Q: What does r²SCAN give for Sc₂Ni₂Si [Immm]?
A: The reflectance (450 nm) is 49 %, the reflectance (550 nm) is 45 %, the reflectance (633 nm) is 52 % and the reflectance (650 nm) is 53 %.

Task: estimate the r2SCAN+rVV10 result for CsKPuCl₆ [P3̄1c].
Answer: site moments (Pu) 3.85 μB

Q: What does HSE06 give for In₃AlSb₄ [R3m]?
A: The energy of formation is -0.23 eV per atom.

Task: estimate the r²SCAN result for Na₂InAcF₈ [P2/m].
Answer: calculated band gap 5.40 eV

Q: What does PBEsol give for LiZrBi [P4/nmm]?
A: The density is 7.227 g/cm³, the mean distance to the nearest neighbour is 2.963 Å, the lattice constant a is 4.321 Å, the lattice constant c is 7.559 Å and the mean distance from the Li site to its 5 nearest neighbours is 3.048 Å.

Q: What does r²SCAN give for barium pyroborate (Ba₂B₂O₅) [P2₁/c]?
A: The hole mass (normal to the ab plane) is 6.5 m_e, the hole mass (along b) is 14 m_e and the hole mass (along a) is 16 m_e.

Task: estimate the r²SCAN result for Co3O4 [Fd-3m].
Answer: spin moment of Co 2.34 μB
As measured, it has an ordered moment of 3.02 μB (normal spinel, for Co).

Task: estimate the r²SCAN result for SrAsO3 [P1].
Answer: bulk over shear modulus 2.59, longitudinal sound speed 4.51 km/s, transverse sound speed 2.27 km/s, mean sound speed 2.55 km/s, Debye temperature 297 K and minimum lattice thermal conductivity 0.77 W/(m K)

Q: What does HSE06 with spin–orbit coupling give for In4As3P [P-43m]?
A: The undoped Seebeck coefficient with scattering by density of states (600 K) is -434 μV/K and the undoped Seebeck coefficient with scattering by density of states (900 K) is -276 μV/K.

Q: What does r²SCAN give for a neutral Ni vacancy in TiNiP [Pnma] (Ni-rich)?
A: The unrelaxed formation energy is 1.27 eV and the change of net moment is 0.0 μB.

Q: What does r2SCAN+rVV10 give for Sr₆Au₂Ga [Fmmm]?
A: The elastic constant (C44) is 11.6 GPa, the elastic constant (C55) is 22.4 GPa and the elastic constant (C66) is 11.2 GPa.

Task: estimate the r2SCAN+rVV10 with HSE06 band edges result for a magnesium-on-lithium substitution (Mg_Li) in Li₂HPO₃·H₂O [P2₁/c] (site 4e at 0.19 0.68 0.61).
Answer: transition level above valence band (+1/-1) 5.05 eV and transition level below conduction band (+1/-1) 2.86 eV

Task: estimate the r2SCAN+rVV10 result for C₁₂H₃₂Br₂CoO₁₀ [P1̄].
Answer: bulk modulus 15 GPa

Task: estimate the r2SCAN+rVV10 shifted to the HSE06 gap result for K2CuCl3 [Pnma].
Answer: refractive index at 589 nm (along a) 1.69, refractive index at 589 nm (along b) 1.72 and refractive index at 589 nm (along c) 1.69

Task: estimate the r²SCAN result for Pd₂Au₆Ga [P1̄].
Answer: mean Bader charge (Pd) -0.01 e, mean Bader charge (Au) -0.13 e and mean Bader charge (Ga) 0.77 e

Task: estimate the r²SCAN result for manganese germanium nitride (MnGeN₂) [Pna2₁] (at 300 K).
Answer: lattice thermal conductivity 42 W/(m K), isotopically pure lattice thermal conductivity 44 W/(m K), lattice thermal conductivity in 100 nm grains 14 W/(m K), lattice thermal diffusivity 17 mm²/s, isochoric heat capacity 2.53 MJ/(m³ K) and heat capacity weighted anharmonic linewidth percent of frequency 0.69